| formula | space group | case | measured | theory | remark | top zone-centre optical mode [cm⁻¹] |
|---|---|---|---|---|---|---|
| ScZnIn | F-43m, no. 216 | - | - | SevenNet-l3i5 (machine-learned potential) | without LO-TO splitting | 189 |
| Ca2CoF6 | P21/c, no. 14 | - | - | r2SCAN+U | without LO-TO splitting | 462 |
| BaSrCa2Sb2O | I4mm | - | - | PBEsol | without LO-TO splitting | 294 |
| MgCd2SSe2 | Immm | - | - | PET-OMat-S (machine-learned potential) | without LO-TO splitting | 213 |
| ordered Hg0.2Zn0.8Se0.2Te0.8 | Cm, no. 8 | -0.75% biaxial strain in the (001) plane | - | r2SCAN | without LO-TO splitting | 207 |
| tetragonal BaTiO3 | P4mm | -1.6% biaxial strain in the (110) plane | unstrained BaTiO3 (tetragonal perovskite, P4mm): highest zone-centre phonon = 520 cm⁻¹ (powder, 300 K, Raman spectroscopy) | SOGGA | without LO-TO splitting | 498 |
| TiTaSb | I4/mmm, no. 139 | - | - | r2SCAN | without LO-TO splitting | 246 |
| CaWO4 | I41/a | - | highest zone-centre phonon = 911 cm⁻¹ (room-temperature Raman scattering) | optB86b-vdW | without LO-TO splitting | 901 |
| InAl5As3P3 | P3m1, no. 156 | -3% biaxial strain in the (0001) plane, other dimensions held | - | PBEsol | without LO-TO splitting | 478 |
| La4O4Se2S | Amm2, no. 38 | - | - | r2SCAN | without LO-TO splitting | 477 |
| Ti3ZnC | Pm-3m, no. 221 | - | - | HSE06 | without LO-TO splitting | 733 |
| Ga2AlNP2 | I-4m2, no. 119 | +1.5% uniaxial strain along [001] | - | PBEsol | without LO-TO splitting | 515 |
| ordered Sn0.5Ge0.5S0.5Te0.25Se0.25 | Pm, no. 6 | - | - | rVV10 | without LO-TO splitting | 246 |
| Sr2MnN3 | Cmce | - | - | r2SCAN | without LO-TO splitting | 894 |
| Li2Ba2AsBi | P-6m2, no. 187 | - | - | PBEsol | without LO-TO splitting | 368 |
| NbFeAs | Pnma | - | - | r2SCAN | without LO-TO splitting | 292 |
| BaSrLi | I4mm, no. 107 | - | - | PET-MAD-S 1.6 (machine-learned potential) | without LO-TO splitting | 226 |
| ordered In0.6Ga0.4As | R3m, no. 160 | - | In0.6Ga0.4As (alloy, F-43m): highest zone-centre phonon = 255 cm⁻¹ (far-infrared reflectivity) | PBEsol | without LO-TO splitting | 255 |
| YAu2Ge2 | I4/mmm, no. 139 | at 6 GPa | - | HSEsol | without LO-TO splitting | 327 |
| ordered CuIn0.5Ga0.5S2 | I-4, no. 82 | - | - | r2SCAN | without LO-TO splitting | 341 |
| CClN | Pmmn, no. 59 | at 3 GPa | CClN (Pmmn) at ambient pressure: highest zone-centre phonon = 2210 cm⁻¹ (polycrystal, 78 K, Raman) | HSE06+D3 | without LO-TO splitting | 2364 |
| K2HfTeO6 | Fm-3m, no. 225 | +2.4% uniaxial strain along [001], other dimensions held | - | r2SCAN | without LO-TO splitting | 821 |
| ordered In0.5Al1.5NP | P3m1, no. 156 | - | - | PBEsol | without LO-TO splitting | 682 |
| CaRu2O6 | Pnma, no. 62 | - | - | r2SCAN | without LO-TO splitting | 759 |